Simulation summary

YMg₂Au₄Sn in R3̄m | r²SCAN | yttrium 4d density of states at the Fermi energy per eV per yttrium atom 0.80 | gold 5d density of states at the Fermi energy per eV per gold atom 0.063 | tin 5s density of states at the Fermi energy per eV per tin atom 0.050 | tin 5p density of states at the Fermi energy per eV per tin atom 0.55
MgFeRuP₂ in I4̄m2 | r²SCAN | Re(ε) at 633 nm 3.2 | imaginary part of the dielectric constant at a wavelength of 633 nm 15
Na2Pb2(CO3)3 in Amm2 | HSE06 | calculated minimum direct band gap 5.38 eV | calculated band gap including spin-orbit coupling 4.46 eV | calculated direct gap E_g,dir with spin-orbit coupling included 4.71 eV
LiIn2Ga4 in Fmmm, (331) surface | r²SCAN | surface energy σ 0.54 J m-2
CeHf₃O₈ in P1̄, point defect Y(Ce) | r²SCAN with HSE06 band edges | (−1/0) CTL above the VBM 0.94 eV | (−1/0) CTL below the CBM 2.99 eV
LaBS₃O₁₂ in C2/c | r²SCAN | number of 3p electrons per sulfur atom in filled states 1.3 | band center ε_3p − E_VBM of occupied S states -6.40 eV | number of 2p electrons per oxygen atom in filled states 4.8 | band center ε_2p − E_VBM of occupied O states -3.03 eV
Ta₂MoFe₆ in R3̄m | r²SCAN | formation energy -0.03 eV per atom
Sc₂PaMoO₈ in Cmmm | r²SCAN shifted to the HSE06 gap | zero-frequency electronic refractive index 2.22 | ε_∞ 4.91 | refractive index at 589 nm 2.33 | long-wavelength birefringence 0.163 | birefringence at 589 nm 0.142 | direct-transition absorption onset at α = 1 × 10⁴ cm⁻¹ 2.33 eV
YScSi₂O₇ in C2 | r²SCAN shifted to the HSE06 gap | direct-transition absorption onset at α = 1 × 10⁴ cm⁻¹ 6.96 eV | calculated absorption edge offset above E_g 0.28 eV | direct-transition absorption onset at α = 10 × 10⁴ cm⁻¹ 7.16 eV | direct absorption coefficient at 589 nm 0.00 per μm | ideal solar cell efficiency for a 0.5 μm thick absorber with direct absorption only 0.0 %
Sr₂SeF₂ in I4/mmm | r²SCAN | conduction-band effective mass parallel to the ab plane 0.61 m0 | conduction-band effective mass along c 0.89 m0
BaLaMnS₄ in Cmcm | r²SCAN | magnetic moment per atom 0.57 Bohr magnetons per atom
hexagonal Zr(101̄0) contact on orthorhombic AlGaN₂(010) [wurtzite (10-10)] | r²SCAN+rVV10 with HSE06 band edges (remark: this method failed a lab check: a barrier's change between two metals on one substrate) | electron Schottky barrier 1.98 eV | hole Schottky barrier 2.41 eV
ZrCu₂P₂ in P3̄m1 | r²SCAN | magnetic moment per atom 0.00 Bohr magnetons per atom
Y₂MnGa₁₀ in I4/mmm | r²SCAN | first-neighbor distance r(Ga–Ga) 2.40 Å | minimum Mn–Ga interatomic distance 2.54 Å | minimum Y–Ga interatomic distance 3.08 Å
cubic NaCl(100) with a tetragonal Cu₂WS₄(001) overlayer | r²SCAN+rVV10 with HSE06 band edges | VBM of the film relative to the substrate 1.23 eV | CBM of the film relative to the substrate -3.16 eV
Co₂Ni₃Ag in P4/mmm, +1.5% biaxial strain in the (001) plane, other dimensions held | SevenNet-0 (machine-learned potential) | softest optical mode frequency at q = 0 (negative if unstable) 66.77 1/cm
LiGdAu₂ in P6₃/mmc | r²SCAN | magnetic moment per atom 0.00 Bohr magnetons per atom
CuInVO5 in P21/c | r²SCAN+U | magnetic moment per atom 0.00 Bohr magnetons per atom
57R-carborundum | r²SCAN | powder SHG coefficient 6.08 pm/V | maximum SHG coefficient d for parallel pump and harmonic polarizations 10.6 pm/V | Miller coefficient 0.035 pm/V
BaBiBO4 in P21/m, at 300 K | r²SCAN | median group velocity of heat-carrying phonons along the direction of highest thermal conductivity 1.7 km/s | median phonon lifetime (heat-carrying modes, κ_max direction) 6.6 ps
post-perovskite MgGeO3 in Cmcm, Al on Ge's site | r²SCAN with HSE06 band edges (remark: further charges may be stable) | emission linewidth at 300 K for electron capture by the 0 charge state 0.80 eV
Rb₂NdYSe₄ in P2/m | r²SCAN+rVV10 | average volume per atom 31.2 Å³ per atom
LaZr2NbO8 in C2, neutral Zr vacancy (8-fold site), 24-atom cell, from the pure elements | MACE-MPA-0+D3(BJ) (machine-learned potential) | ΔE_f 13.79 eV
Sc₂Pt₂In₃Ge in Cm | r²SCAN | minimum Pt–Ge interatomic distance 2.54 Å | minimum Pt–In interatomic distance 2.71 Å | minimum Sc–Pt interatomic distance 2.83 Å | minimum Sc–Ge interatomic distance 2.92 Å
La₂SnN in R3̄m | GGA-PBEsol | near-Fermi-level density of states (DOS, window half-width ≈ 0.2 eV) 0.426 states/eV per atom | average Fermi velocity 4.662 10⁵ m/s | Hill shear modulus 32.08 GPa | Young's modulus (Voigt–Reuss–Hill average) 84.32 GPa | second-order elastic constant C11 113.9 GPa | second-order elastic constant C12 40.53 GPa
perovskite potassium trifluoromagnesate | r²SCAN | ratio of bulk modulus to shear modulus 1.52 | v_l 6.80 km/s | sound velocity v_T (shear mode) 4.03 km/s | Debye sound velocity v_D 4.46 km/s | Debye temperature θ_D 571 K | amorphous limit of the lattice thermal conductivity 1.5 W/(m·K) [experiment: longitudinal speed of sound 6.683 km/s (perovskite, single crystal, 298 K, Hill average of single-crystal constants, ultrasonic pulse), transverse speed of sound 3.87 km/s (perovskite structure, polycrystal), mean speed of sound 4.29 km/s (295 K, average sound velocity), Debye temperature 556.5 K (perovskite, single crystal, 293 K, from elastic constants, from Hill average velocities, ultrasonic pulse)]
monolayer SnS on Ru(10-10) | r²SCAN+rVV10 | unrelaxed work of separation W_sep 2.809 J m-2 | interlayer distance 1.614 Å | work function Φ of the contact 4.894 eV | E_vac(with sheet) − E_vac(without sheet) -1.199 eV
Zr₄NbN₄ in I4/m | GGA-PBEsol | near-Fermi-level density of states (DOS, window half-width ≈ 0.2 eV) 0.343 states/eV per atom
a-Zn₀.₃₆Sn₀.₃Ga₀.₂₉In₀.₀₅O₁.₄₇ | r²SCAN+rVV10 (remark: a learned potential made the glass; this method failed its lab check; its conductivities tend to be low) | Allen–Feldman thermal conductivity κ_AF at T = 100 K 0.452 W/(m·K) | Allen–Feldman thermal conductivity κ_AF at T = 150 K 0.599 W/(m·K) | Allen–Feldman thermal conductivity κ_AF at T = 200 K 0.699 W/(m·K) | Allen–Feldman thermal conductivity κ_AF at T = 250 K 0.769 W/(m·K) | Allen–Feldman thermal conductivity κ_AF at T = 400 K 0.876 W/(m·K) | Allen–Feldman thermal conductivity κ_AF at T = 500 K 0.909 W/(m·K)
Al₄GeO₈(201̄) in C2/m | r²SCAN | E_vac − E_VBM 8.43 eV
V₅GaSb₂(321) in I4/mcm | r²SCAN (remark: may be polar) | surface energy σ 1.43 J m-2
HgAsP in C222₁ | r²SCAN+rVV10 | modulus of rigidity 18 GPa | tensile modulus 45 GPa